{"compound": "Ba₈RhPt₃", "space_group": "R3̄m", "method": "r2SCAN+rVV10", "incompressibility [GPa]": 15}
{"compound": "SrSi2", "space_group": "P4332", "method": "r2SCAN meta-GGA", "density [g cm⁻³]": 3.41, "energy relative to competing phases [meV/atom]": -31, "cohesive energy (E_coh) [eV/atom]": 4.13, "density of states at the Fermi energy [per eV per atom]": 0.11, "experiment": "density 3.45 g/cm³ (cubic, about 1.5 wt% Ca impurity, X-ray density)"}
{"compound": "Ti₈O₁₅", "space_group": "P1", "method": "r2SCAN+U", "hole effective mass along [010] [m0]": 9.8, "hole effective mass at 12° from the normal to the bc plane [m0]": 22}
{"compound": "Rb₂Sb₄S₇", "space_group": "P2₁/c", "method": "r2SCAN+rVV10", "effective mass of electrons [m0]": 0.36}
{"compound": "MgPd₃Sn", "space_group": "C2/c", "method": "r2SCAN meta-GGA", "palladium 4d density of states at the Fermi energy per eV per palladium atom": 0.21, "tin 5s density of states at the Fermi energy per eV per tin atom": 0.065, "tin 5p density of states at the Fermi energy per eV per tin atom": 0.47}
{"compound": "Ta₃Br₇", "space_group": "Cmce", "method": "r2SCAN+rVV10", "effective mass of electrons [m0]": 7.40}
{"compound": "Cs₂Te₂", "space_group": "P6̄2m", "method": "r2SCAN+rVV10", "5p orbital population per Cs atom (occupied states)": 6.0, "Cs 5p-band center vs. VBM (occupied states) [eV]": -8.61, "5s orbital population per Te atom (occupied states)": 1.8, "Te 5s-band center vs. VBM (occupied states) [eV]": -10.10, "5p orbital population per Te atom (occupied states)": 4.8, "Te 5p-band center vs. VBM (occupied states) [eV]": -1.39}
{"compound": "ZrSi₅N₈", "space_group": "I4̄", "method": "GFN1-xTB (tight binding)", "remark": "doubtful: the cell is unstable against strain in DFT", "incompressibility [GPa]": 194}
{"compound": "KF·2H₂O", "space_group": "Pmc2₁", "method": "r2SCAN+rVV10", "effective mass of electrons [m0]": 0.57}
{"compound": "LaScIn", "space_group": "P4/nmm", "system": "Sn_In center, 1 in 8", "method": "DFT (PBEsol)", "substitutional energy [eV]": -0.90}
{"compound": "NpPuO₆Br₂", "space_group": "C2/m", "method": "r2SCAN+U", "principal EFG component V_zz at the Br site [×10²¹ V/m²]": 57.2, "EFG asymmetry parameter η at the Br site": 0.46, "Br quadrupolar coupling constant C_Q (absolute value) [MHz]": 427, "Br NQR frequency ν_NQR (highest line) [MHz]": 221}
{"compound": "Ba₂HfTiO₆", "space_group": "P4mm", "system": "Al_Ti center", "method": "HSE06 hybrid DFT", "trap level E_t − E_v (+1/-1) [eV]": 0.81, "trap depth E_c − E_t (+1/-1) [eV]": 3.25}
{"compound": "SrAcAl3O7", "space_group": "Cmm2", "method": "r2SCAN meta-GGA", "electron effective mass m_n* (density of states) [m0]": 0.42, "effective DOS N_c (T = 300 K) [cm⁻³]": 6.7e+18, "gap to the next-higher conduction band [eV]": 1.38, "hole eff. mass [m0]": 5.6, "density-of-states mass m_d* for holes [m0]": 6.4, "VB effective density of states at 300 K [cm⁻³]": 4.1e+20}
{"compound": "Pb₂Te₃", "space_group": "C2/c", "method": "HSE06+SOC", "smallest principal value of intrinsic σ/τ at 300 K [×10¹⁸ per Ω m s]": 0.00047, "smallest principal value of intrinsic σ/τ at 600 K [×10¹⁸ per Ω m s]": 0.10, "smallest principal value of intrinsic σ/τ at 900 K [×10¹⁸ per Ω m s]": 0.78}
{"compound": "Tl3Cr2O8", "space_group": "R-3m", "method": "r2SCAN+rVV10 shifted to the HSE06 gap", "ordinary index n_o at 589 nm (E ⊥ c)": 2.70, "n (E ∥ c, λ = 589 nm)": 2.43}
{"compound": "Rb₂Hg₂ThI₆", "space_group": "C2/m", "method": "r2SCAN+rVV10", "mean atoms-in-molecules (AIM) charge on Rb [e]": 0.84, "mean atoms-in-molecules (AIM) charge on Hg [e]": -0.06, "mean atoms-in-molecules (AIM) charge on Th [e]": 2.24, "mean atoms-in-molecules (AIM) charge on I [e]": -0.64}
{"compound": "La₃RuGa₂", "space_group": "Pnma", "method": "r2SCAN meta-GGA", "resistivity–mean free path product along the worst axis [×10⁻¹⁶ Ω m²]": 34.7}
{"compound": "ordered K₁.₅Li₁.₅As", "space_group": "R3̄m", "method": "r2SCAN+rVV10", "hole effective mass m_h* in the (001) plane [m0]": 5.5, "c-axis hole effective mass [m0]": 1.7}
{"compound": "Rh₂PdAuNi₄Ge₄", "space_group": "I4mm", "method": "r2SCAN meta-GGA", "density [g cm⁻³]": 10.65, "average nearest-neighbor distance [Å]": 2.386, "lattice constant a [Å]": 5.091, "length of lattice vector c [Å]": 12.44, "average bond length from Pd to its 13 closest atoms [Å]": 2.832, "average bond length from Au to its 13 closest atoms [Å]": 2.837}
{"compound": "Ga₄SnSe₇", "space_group": "Pc", "method": "r2SCAN+D3", "remark": "D3 may have made this false", "calculated band gap [eV]": 2.17, "experiment": "band gap 2.55 eV"}
{"compound": "Be₃ZnSeTe₃", "space_group": "Pm", "system": "+2% biaxial strain in the (100) plane, other dimensions held", "method": "PET-OMAD-S (machine-learned potential)", "E_strain [meV/atom]": 7.672, "average of the two in-plane principal stresses (tension taken as positive) [GPa]": 2.670}
{"compound": "CaCu₆O₈", "space_group": "Fm3̄m", "system": "N_O center, 1 in 32", "method": "HSE06 hybrid DFT", "substitutional energy [eV]": 3.52}
{"compound": "KSn₃Br₇", "space_group": "C2/m", "method": "r2SCAN+rVV10", "ΔE(VB1–VB2) [eV]": 0.22}
{"compound": "a-Ge₁₄Se₈₆", "method": "r2SCAN meta-GGA", "remark": "a learned potential made the glass", "static dielectric constant": 7.892}
{"compound": "K₃InBi₂", "space_group": "Ibam", "method": "r2SCAN+rVV10", "calculated direct band gap with SOC [eV]": 0.13}
{"compound": "heterosite FePO₄", "system": "(110) surface, half a layer of O termination above Fe, half a layer of O and P", "method": "r2SCAN+U", "offset of occupied surface levels above the VB edge [eV]": 0.50, "onset of empty surface states below the bulk CB edge [eV]": 0.19, "direction-averaged surface stress (tensile positive) [N/m]": -0.8}
{"compound": "ScGe₂TaO₈", "space_group": "I4̄m2", "method": "HSE06 hybrid DFT", "lattice constant a [Å]": 6.569, "length of lattice vector c [Å]": 6.194}
{"compound": "RuAsSe", "space_group": "P2₁", "system": "V_As center, site 2a at 0.35 0.63 0.38, in the growth that favours it most", "method": "r2SCAN with HSE06 band edges", "formation energy (charge 0, Fermi level at VBM) [eV]": 2.56, "formation energy (charge -1, Fermi level at VBM) [eV]": 3.47}
{"compound": "NbPd₆Al", "space_group": "P4/mmm", "method": "r2SCAN meta-GGA", "density of states at the Fermi level [per eV per atom]": 0.20}
{"compound": "Cu₁₆RuSi₇O₂₄", "space_group": "P1", "method": "B3LYP", "volume per atom [Å³/atom]": 14.1}
{"compound": "SrAg2SiSe4", "space_group": "I222", "method": "HSE06+SOC", "undoped thermopower S at 600 K with relaxation time inversely proportional to the DOS [μV K⁻¹]": -428, "undoped thermopower S at 900 K with relaxation time inversely proportional to the DOS [μV K⁻¹]": -277}
{"compound": "Ag₆(BO₄)(SO₄)", "space_group": "I4₁/amd", "method": "r2SCAN meta-GGA", "L* (CIELAB colour)": 48, "colour parameter a*": -1, "CIELAB yellow-blue coordinate b*": -7, "CIELAB chroma C*": 7}